{"formula": "Ga4Sb3As", "sg": "I-42m, tetragonal", "case": "Ga vacancy (V_Ga)", "xc": "r2SCAN+rVV10 with HSE06 band edges", "remark": "further charges may be stable", "unpaired electron count at charge +1": 0.00, "unpaired electron count at charge -1": 0.00, "unpaired electron count at charge -2": 1, "unpaired electron count at charge -3": 0.00}
{"formula": "SrPd2Zn4", "sg": "Pnma", "xc": "DFT (r2SCAN)", "ΔHf [eV/atom]": -0.4}
{"formula": "Sc5O2", "sg": "C2/c, monoclinic", "xc": "DFT (r2SCAN)", "elastic tensor component C44 [GPa]": 66.9, "elastic tensor component C55 [GPa]": 75.9, "elastic tensor component C66 [GPa]": 59.6, "elastic tensor component C15 [GPa]": -5.4, "elastic tensor component C25 [GPa]": 8.8, "elastic tensor component C35 [GPa]": 0.0}
{"formula": "InRbIBr", "sg": "P4/mmm, tetragonal", "xc": "r2SCAN+rVV10", "distance to the convex hull [meV atom⁻¹]": 87, "atomisation energy per atom [eV/atom]": 2.77, "density ρ [g/cm³]": 4.06, "formation energy per atom including spin-orbit coupling [eV/atom]": -1.156}
{"formula": "Ni2B", "sg": "P63/mmc, hexagonal", "xc": "r2SCAN-L", "average DOS within approximately ±0.2 eV of the Fermi level [states/eV per atom]": 0.671}
{"formula": "Al8TiHf3", "sg": "R3m, rhombohedral", "xc": "DFT (r2SCAN)", "5d orbital population per Hf atom (occupied states)": 3.2, "centroid of the occupied Hf 5d PDOS (EF = 0) [eV]": -2.03, "3d orbital population per Ti atom (occupied states)": 2.9, "centroid of the occupied Ti 3d PDOS (EF = 0) [eV]": -1.32, "3p orbital population per Al atom (occupied states)": 2.3, "centroid of the occupied Al 3p PDOS (EF = 0) [eV]": -4.08}
{"formula": "PtTi3C2", "sg": "P63/mmc, hexagonal", "xc": "DFT (r2SCAN)", "mean Ti Bader volume [Å3]": 8.5, "mean Pt Bader volume [Å3]": 22.4, "mean C Bader volume [Å3]": 12.5}
{"formula": "NbMn2Pt", "sg": "P4/mmm", "xc": "r2SCAN + SOC", "mL(Pt) with spins along the c direction [μB]": 0.036, "orbital moment of Nb for a-axis magnetisation [μB]": -0.029, "orbital moment of Pt for a-axis magnetisation [μB]": 0.030}
{"formula": "amorphous Si65Ta35 oxynitride with 23% N", "xc": "a learned potential", "density ρ [g/cm³]": 4.282, "atomic density [atoms/nm³]": 68.014, "mean coordination of the cations": 4.359}
{"formula": "In5KBr6", "sg": "C2/m, monoclinic", "xc": "r2SCAN+rVV10", "distance to the convex hull [meV atom⁻¹]": 65, "atomisation energy per atom [eV/atom]": 2.80, "density ρ [g/cm³]": 4.30}
{"formula": "monoclinic GeAs", "case": "at 600 K", "xc": "r2SCAN+rVV10", "median velocity of phonons carrying heat along the best-conducting direction [km/s]": 1.9, "κ-weighted median phonon lifetime for transport along the most conductive direction [ps]": 16}
{"formula": "Mg3Cs2S4", "sg": "Ibam, orthorhombic", "xc": "r2SCAN+rVV10", "atomic volume [Å3/atom]": 28}
{"formula": "MoV2O8", "sg": "Cmm2, orthorhombic", "xc": "DFT (r2SCAN)", "computed lowest direct band-gap energy E_dir [eV]": 1.596}
{"formula": "(0001) Mo2W3Nb2 surface", "sg": "R-3m, rhombohedral", "case": "top layer W, then W", "xc": "DFT (r2SCAN)", "work function Φ [eV]": 4.1}
{"formula": "Ta6O", "sg": "C2/m, monoclinic", "case": "-2.4% biaxial strain in the (001) plane", "xc": "hybrid DFT (HSE06)", "computed band gap [eV]": 0.0}
{"formula": "GaCdPS", "sg": "R3m, rhombohedral", "case": "free carriers (electrons)", "xc": "HSE06 + SOC", "thermoelectric power (TEP) at 300 K with doping of 1e+18 per cubic centimetre [uV/K]": -240, "thermoelectric power (TEP) at 300 K with doping of 1e+19 per cubic centimetre [uV/K]": -86, "thermoelectric power (TEP) at 300 K with doping of 1e+20 per cubic centimetre [uV/K]": -24}
{"formula": "LuP5O14", "sg": "C2/c, monoclinic", "xc": "DFT (r2SCAN)", "atomic volume [Å3/atom]": 13, "lab value": "volume 12.52 Å³/atom (298 K, diffraction)"}
{"formula": "Hg4TeS3", "sg": "Pmn21, orthorhombic", "xc": "r2SCAN + SOC", "remark": "The undoped crystal's own electrons and holes change the coefficient by 10 μV/K or more up to 10¹⁹ per cm³ at 300 K, up to 10²⁰ at 600 K and up to 10²⁰ at 900 K, and the second set's often at heavier doping and lower temperature too. Those values, of which some even have their sign reversed, hang on the gap, and on giving electrons and holes the same relaxation time. r2SCAN usually makes a gap too narrow", "S (undoped, 300 K) [uV/K]": -76, "S (undoped, 600 K) [uV/K]": -70, "S (undoped, 900 K) [uV/K]": -67}
{"formula": "Bi2Se3(0001)/Ag2GeS3(100)", "xc": "r2SCAN+rVV10 with HSE06 band edges", "valence band step from Ag2GeS3 to Bi2Se3 [eV]": 0.192, "conduction band step from Ag2GeS3 to Bi2Se3 [eV]": -1.21}
{"formula": "Zn6GaAl12", "sg": "R-3", "xc": "DFT (r2SCAN)", "plasma frequency ωp [eV]": 9.23, "root-mean-square Fermi velocity [×10⁵ m/s]": 12.4, "bulk resistivity × electron mean free path [×10⁻¹⁶ Ω m²]": 7.62, "lowest plasma frequency ωp [eV]": 9.19, "Drude plasma energy (maximum over directions) [eV]": 9.32, "resistivity scaling figure of merit ρλ for the best axis [×10⁻¹⁶ Ω m²]": 7.47}
{"formula": "Bi2GaAu7", "sg": "P-4m2, tetragonal", "xc": "DFT (r2SCAN)", "bare intraband plasma frequency ħω_p [eV]": 4.57, "smallest principal Drude plasma energy ħω_p [eV]": 3.23, "energy of the lowest plasmon mode [eV]": 10.43, "−Re(ε)/Im(ε) at a wavelength of 633 nm": 0.75, "percentage of solar radiation absorbed by an opaque slab [%]": 28, "visible transmittance T_vis at a film thickness of 10 nm [%]": 22}
{"formula": "C12H15ClN2O2S", "sg": "P-1, triclinic", "xc": "r2SCAN+rVV10", "E(VB) − E(VB−1) [eV]": 0.00}
{"formula": "SrSb3Te6", "sg": "P21/m, monoclinic", "xc": "r2SCAN+rVV10", "N(EF) with SOC [per eV per atom]": 0.37}
{"formula": "TiCaGeO5", "sg": "C2/c, monoclinic", "case": "free holes", "xc": "HSE06 + SOC", "thermoelectric power (TEP) at 300 K with doping of 1e+18 per cubic centimetre [uV/K]": 737, "thermoelectric power (TEP) at 300 K with doping of 1e+19 per cubic centimetre [uV/K]": 539, "thermoelectric power (TEP) at 300 K with doping of 1e+20 per cubic centimetre [uV/K]": 343, "thermoelectric power (TEP) at 300 K with doping of 1e+21 per cubic centimetre [uV/K]": 158}
{"formula": "AgClF", "sg": "C2/c", "xc": "hybrid DFT (HSE06)", "computed Eg (direct) [eV]": 1.67}
{"formula": "OsCs2Cl6", "sg": "I4/mmm, tetragonal", "xc": "r2SCAN+rVV10", "me* (DOS) [m0]": 8.2, "300 K effective density of conduction-band states NC [cm⁻³]": 5.9e+20, "energy of the next same-spin conduction band above the lowest conduction band [eV]": 0.00, "hole effective mass [m0]": 9.8, "effective hole mass for density of states calculations [m0]": 3.9, "valence-band effective DOS at 300 K [cm⁻³]": 1.9e+20}
{"formula": "La2ReOs2B5", "sg": "C2", "case": "189Os Mössbauer spectrum", "xc": "DFT (r2SCAN)", "Os Mössbauer isomer shift with respect to the ¹⁸⁹Ir source [mm/s]": -0.60}
{"formula": "ZnP2(001)/Sb2S3(100) interface", "xc": "r2SCAN+rVV10", "work of interfacial separation [J m-2]": 0.303, "shortest interatomic distance across the interface [Å]": 2.11, "interface dipole (ID) [eV]": -0.00737}
{"formula": "Ga2ZnCuCa", "sg": "I-4m2, tetragonal", "xc": "DFT (r2SCAN)", "closest Cu–Ga contact distance [Å]": 2.48, "closest Zn–Ga contact distance [Å]": 2.48, "closest Ca–Ga contact distance [Å]": 3.22}
{"formula": "Mn2CrV", "sg": "P4/mmm, tetragonal", "xc": "DFT (r2SCAN)", "volume-normalised absorption cross-section of a small spherical particle in water over 400–700 nm [μm²/μm³]": 12, "volume-normalised absorption cross-section of a small spherical particle in water over 700–1350 nm [μm²/μm³]": 7.0}
{"formula": "Mn2Co3NiAu2N", "sg": "Fmm2", "case": "-1.5% biaxial strain in the (001) plane", "xc": "DFT (r2SCAN)", "maximum distance from Co to its first-shell neighbors [Å]": 2.020, "(001) out-of-plane strain [%]": 1.454}
{"formula": "Co8W2NbTa", "sg": "P3m1, trigonal", "case": "-1.5% uniaxial strain along [1-100]", "xc": "HISS+SOC", "average DOS within approximately ±0.4 eV of the Fermi level [states/eV per atom]": 0.621}